DFT results

Formula; Space group; Case; Method; Remark; Result; experimental value
Zr₃Pd₃Sb₄; #220; -; r2SCAN; -; volume 21 Å³ per atom; -
CrSiSe₃; #148; -; r2SCAN+rVV10; -; "density 4.78 g/cm³; energy above competing phases -26 meV/atom; cohesive energy 4.00 eV/atom"; -
dititanium nitride (Ti₂N); #164; NSP calculation; r2SCAN+rVV10; -; formation energy -1.5 eV per atom; Ti2N (P42/mnm): formation enthalpy -397.4 kJ/mol (handbook value quoted as experimental)
amorphous La₂O₃; -; Sc substitutional on La, site-averaged; r2SCAN; "the same calculation in HSE06 failed its lab check; a learned potential made the glass"; "transition level above valence band (+1/0) 0.05 eV; transition level above valence band (0/-1) 3.29 eV"; -